First-principles data

Crystal & Symmetry & Case & Functional & Remark & Highest phonon wavenumber at q = 0 (without LO–TO splitting) [1/cm] & measured \\
\hline
delafossite CuFeO2 & - & - & optB86b-vdW & without LO-TO splitting & 672 & highest zone-centre phonon = 692.3 cm⁻¹ (rhombohedral delafossite, single crystal, Raman spectroscopy) \\
rhombohedral Mo1 S4 Ti1 & R3m & - & rVV10 & without LO-TO splitting & 423 & - \\
tetragonal Cd1 Pt5 Sb1 & P4/mmm & - & HSE06 & without LO-TO splitting & 209 & - \\
trigonal Cd6 S1 Se1 Te4 & P3m1 & - & PBEsol & without LO-TO splitting & 268 & - \\
tetragonal Ga2 S1 Te2 & I41md & - & LDA & without LO-TO splitting & 373 & - \\
monoclinic Bi2 In4 Sr1 & C2/m & - & HSE06 & without LO-TO splitting & 131 & - \\
tetragonal Bi2 La1 Pb1 & P4/mmm & - & PET-OMat-S (machine-learned potential) & without LO-TO splitting & 100 & - \\
hexagonal Pb1 Si1 Sn2 & P-6m2 & -2% [0001] uniaxial strain & PBEsol & without LO-TO splitting & 409 & - \\
monoclinic Ge1 O5 Pa1 Tl1 & C2/c & - & r2SCAN & has imaginary modes; without LO-TO splitting & 832 & - \\
monoclinic Ag1 In4 & C2/m & - & HSE06 & without LO-TO splitting & 120 & - \\
tetragonal Ba1 Ca2 Mg1 O1 & P4/mmm & - & HSE06 & without LO-TO splitting & 238 & - \\
tetragonal O6 Sb2 Zn1 & P42/mnm & - & r2SCAN & without LO-TO splitting & 795 & - \\
rhombohedral Mn6 N1 O1 & R-3 & - & PBEsol & not the ground state; doubtful; without LO-TO splitting & 655 & - \\
rhombohedral Ba1 O3 Sb1 & R-3 & (11-20) in-plane biaxial strain of -1.5% & r2SCAN & without LO-TO splitting & 619 & unstrained Ba1 O3 Sb1 (breathing-distorted cubic perovskite, Fm-3m): highest zone-centre phonon = 672 cm⁻¹ (powder, Raman scattering) \\
orthorhombic B2 Cr1 V1 & Amm2 & at 10 GPa & PET-MAD-S 1.6 (machine-learned potential) & without LO-TO splitting & 833 & - \\
cubic Li1 Lu1 Ni1 Sn1 & F-43m & (001) in-plane biaxial strain of -1% & LDA & without LO-TO splitting & 400 & - \\